First-principles data

Within r²SCAN, a Mg-on-Cu substitution in CuMoO4-III (on 1 of 4 sublattice sites) (remark: not the ground state) is found to have a computed largest gap near EF of 0.737 eV and a computed gap between the highest occupied and lowest unoccupied levels of 0.737 eV.
Cd5Zn2Te7 (R3m) was studied in HLE16, where its computed largest gap near EF equals 1.560 eV and its computed gap between the highest occupied and lowest unoccupied levels equals 1.560 eV.
A neutral As vacancy defect in As1 Ba1 O5 Sc1 (C2/c, No. 15) (32 atoms/cell) was studied in HSEsol, where its computed largest gap near EF equals 3.457 eV, its computed gap between the highest occupied and lowest unoccupied levels equals 1.261 eV, its M_tot per cell equals 1 μ_B and its largest local magnetic moment (spin contribution) equals 0.440 μ_B.
Within DD-r²SCANH, a Ga-on-Zn substitution in Be1 Se4 Zn3 (P-43m, No. 215) (on 1 of 12 sublattice sites) is found to have a computed largest gap near EF of 2.022 eV, a computed gap between the highest occupied and lowest unoccupied levels of 0.627 eV, a M_tot per cell of 1 μ_B and a largest local magnetic moment (spin contribution) of 0.271 μ_B.
A Re-on-Zn substitution in ilmenite ZnSnO3 (on 1 of 8 sublattice sites) was studied in r²SCAN, where its computed largest gap near EF equals 1.494 eV and its computed gap between the highest occupied and lowest unoccupied levels equals 0.689 eV. Measurements on undoped ZnSnO3 (R-3) find an optical gap of 3.7 eV (at an unstated temperature, by optical absorption).
Within r²SCAN+D3(BJ)-ATM, a neutral P vacancy defect (next to 2 Al and 2 In) in Al2 In2 N3 P1 (Pm, No. 6) (32 atoms/cell) is found to have a computed largest gap near EF of 0.260 eV and a computed gap between the highest occupied and lowest unoccupied levels of 0.000 eV.
Within LDA, orthorhombic ZnSiN2 (Pna2_1, No. 33) is found to have a computed largest gap near EF of 3.515 eV and a computed gap between the highest occupied and lowest unoccupied levels of 3.515 eV.
Mg substituting for Tl in TlSnBr3 (R3c) (1 in 6) was studied in DD-r²SCANH (remark: doubtful: the moment doesn't fit the electron count, so bands are partly filled on this k-mesh), where its computed largest gap near EF equals 1.802 eV, its computed gap between the highest occupied and lowest unoccupied levels equals 0.000 eV, its M_tot per cell equals 0.500 μ_B and its largest local magnetic moment (spin contribution) equals 0.072 μ_B.
A neutral N vacancy (site 3 of 8) in In2GaAl5N8 (Cm) (32-atom cell) was studied in HSE06 (remark: doubtful), where its computed largest gap near EF equals 2.823 eV, its M_tot per cell equals 0.500 μ_B and its largest local magnetic moment (spin contribution) equals 0.052 μ_B.
A neutral Hf vacancy defect in H2 Hf1 Se1 (R3m, No. 160) (32 atoms/cell) was studied in DD-PBE0 (remark: doubtful: the moment doesn't fit the electron count, so bands are partly filled on this k-mesh), where its computed largest gap near EF equals 0.612 eV, its computed gap between the highest occupied and lowest unoccupied levels equals 0.000 eV, its M_tot per cell equals 1 μ_B and its largest local magnetic moment (spin contribution) equals 0.269 μ_B.
Within HSE06, Ge substituting for Mg (site 2 of 2) in Mg2SiO4 (P-3m1) (1 in 12) is found to have a computed largest gap near EF of 4.428 eV and a computed gap between the highest occupied and lowest unoccupied levels of 4.428 eV. In experiments on undoped Mg2SiO4 (forsterite, Pnma), the optical gap is 7.5 eV (single crystal, onset of absorption, possibly excitonic, band gap may be higher, optical transmission).
orthorhombic perovskite BaTiO3 was studied in HSEsol, where its computed largest gap near EF equals 3.693 eV and its computed gap between the highest occupied and lowest unoccupied levels equals 3.693 eV. As measured, BaTiO3 (perovskite, P4mm) has a band gap of 3.3 eV (approximate).
A vanadium-on-Ti substitution in Ag4 Se4 Ti1 (I-42m, No. 121) (on 1 of 4 sublattice sites) was studied in HSE06, where its computed largest gap near EF equals 1.438 eV, its computed gap between the highest occupied and lowest unoccupied levels equals 1.438 eV, its M_tot per cell equals 1 μ_B and its largest local magnetic moment (spin contribution) equals 1.218 μ_B.
Within r²SCAN+D3(BJ), a neutral Ge-on-Zn antisite in Ge1 Li2 O4 Zn1 (Pmn2_1, No. 31) (32 atoms/cell) is found to have a computed largest gap near EF of 2.264 eV and a computed gap between the highest occupied and lowest unoccupied levels of 2.264 eV.
An I-on-Se substitution (next to 2 Hg and 2 Zn) in Hg1 S1 Se2 Zn2 (Cm, No. 8) (on 1 of 12 sublattice sites) was studied in r²SCAN+D4, where its computed largest gap near EF equals 0.890 eV and its computed gap between the highest occupied and lowest unoccupied levels equals 0.000 eV.
Within RS-DDH, Fr1 O2 Y1 (P6_3/mmc, No. 194) is found to have a computed largest gap near EF of 4.702 eV and a computed gap between the highest occupied and lowest unoccupied levels of 4.702 eV.
Zn substituting for Mg in MgAl2O4 (Cmcm) (1 in 6) was studied in GGA-PBEsol, where its computed largest gap near EF equals 4.585 eV and its computed gap between the highest occupied and lowest unoccupied levels equals 4.585 eV.
Within rev-vdW-DF2, a neutral Se vacancy in SbSeCl (P21/m) (24-atom cell) is found to have a computed largest gap near EF of 1.097 eV and a computed gap between the highest occupied and lowest unoccupied levels of 1.097 eV.
Within HSE06, a P-on-Sb substitution (6-fold site) in a sheet of Bi2 S3 Sb2 Se3 (on 1 of 12 sublattice sites) is found to have a computed largest gap near EF of 1.562 eV and a computed gap between the highest occupied and lowest unoccupied levels of 1.562 eV.
SrTa4O11 (P6322) was studied in r²SCANh, where its computed largest gap near EF equals 4.878 eV and its computed gap between the highest occupied and lowest unoccupied levels equals 4.878 eV.
As1 Ca1 Cu1 (P31m, No. 157) was studied in HSE06, where its computed largest gap near EF equals 0.235 eV and its computed gap between the highest occupied and lowest unoccupied levels equals 0.235 eV.
Within B3PW91, Ti substituting for Si (site 1 of 2) in 4H-SiC (P63mc) (25% Ti) is found to have a computed largest gap near EF of 2.320 eV and a computed gap between the highest occupied and lowest unoccupied levels of 2.320 eV. Experiment gives undoped SiC (4H, P63mc) a band gap of 3.2 eV (300 K).
A Cd-on-Tl substitution (next to 2 At and 4 Br) in At1 Br3 Tl4 (Cmmm, No. 65) (on 1 of 16 sublattice sites) was studied in r²SCAN+rVV10, where its computed largest gap near EF equals 1.340 eV and its computed gap between the highest occupied and lowest unoccupied levels equals 0.391 eV.
A Hg-on-Zn substitution in Mg3 O4 Zn1 (Imm2, No. 44) (on 1 of 8 sublattice sites) was studied in DD-r²SCANH, where its computed largest gap near EF equals 5.136 eV and its computed gap between the highest occupied and lowest unoccupied levels equals 5.136 eV.